HSE06 hybrid DFT gives KBe2(BO3)F2 (space group R32, rhombohedral) a computed bandgap energy of 8.13 eV. Experiment gives it an optical gap of 8.43 eV (UV absorption edge).